First-principles data

Pb3SnSe2Te2 (R3m) was studied in GFN1-xTB (tight binding), where its volume equals 27 Å³/atom.
In4LaCd (P4/mmm) was studied in DFT-r2SCAN, where its volume equals 27 Å³/atom.
Pt2ZnGa2Ge (Pnma) was studied in DFT-r2SCAN, where its volume equals 17 Å³/atom.
Ir2P2TeS (P21) was studied in DFT (LDA), where its volume equals 17 Å³/atom.
Within DFT-HSE06, Ga4Al3In3P4Sb6 (Cm) (at 6 GPa) is found to have a volume of 25 Å³/atom.
Zn2PN3 (Cmce) was studied in DFT-r2SCAN, where its volume equals 10 Å³/atom.
Nb2CuCS2 (P3m1) ((11-20) biaxial strain, ε = -1.5%) was studied in DFT-HSE06, where its volume equals 14 Å³/atom.
LaPt2Ga (R-3m) was studied in DFT-r2SCAN, where its volume equals 21 Å³/atom.
Ca2Ni3RhSn4 (P-4m2) was studied in DFT-r2SCAN, where its volume equals 20 Å³/atom.
BaSi2 (P4332) ((001) biaxial strain, ε = +1.2%) was studied in DFT-PBEsol, where its volume equals 25 Å³/atom. Measurements on unstrained BaSi2 (P-3m1) find a volume of 25.20 Å³/atom (diffraction).
Within DFT-PBEsol, wurtzite-stannite Cu2HgGeS4 (8 GPa) is found to have a volume of 18 Å³/atom. In the lab, Cu2HgGeS4 (I-42m) at ambient pressure shows a volume of 19.84 Å³/atom (diffraction).
Within DFT-r2SCAN, CuAu2Hg2 (I4/mmm) is found to have a volume of 19 Å³/atom.
fluorite CaF2 (under uniaxial strain of +0.5% in the [111] direction) was studied in DFT-PBEsol, where its volume equals 13 Å³/atom. Experimentally, unstrained CaF2 (Fm-3m) has a volume of 13.58 Å³/atom (diffraction).
Within r2SCAN+rVV10, CsK3Cu2P2 (Pm) is found to have a volume of 27 Å³/atom.
LaCoAl4 (Cmcm) was studied in vdW-DF3-opt2, where its volume equals 18 Å³/atom. Measurements on LaCoAl4 (Pmma) find a volume of 18.40 Å³/atom (diffraction).
Within DFT-PBEsol, Ca4Pt4AlCd (Pmmm) (superlattice with a 1 + 1 repeat) is found to have a volume of 21 Å³/atom.
Pt6SnBi (P4/mmm) was studied in DFT-r2SCAN, where its volume equals 17 Å³/atom.
Within r2SCAN+rVV10, CsTmHgS3 (Cmcm) is found to have a volume of 27 Å³/atom.
Rb2KAg3Bi2 (R-3m) was studied in SOGGA, where its volume equals 32 Å³/atom.
Fe6PtPd (Fm-3m) (under uniaxial strain of +1.5% in the [001] direction) was studied in MACE-MPA-0 (machine-learned potential), where its volume equals 13 Å³/atom.
Within DFT (LDA), HfTe2 (P-3m1) (1 GPa) is found to have a volume of 27 Å³/atom.
WRh5 (Cmmm) was studied in DFT-r2SCAN, where its volume equals 14 Å³/atom.
CsMgAs (P4/nmm) was studied in r2SCAN+rVV10, where its volume equals 30 Å³/atom.
CuV3O8 (P-1) was studied in DFT-r2SCAN, where its volume equals 13 Å³/atom.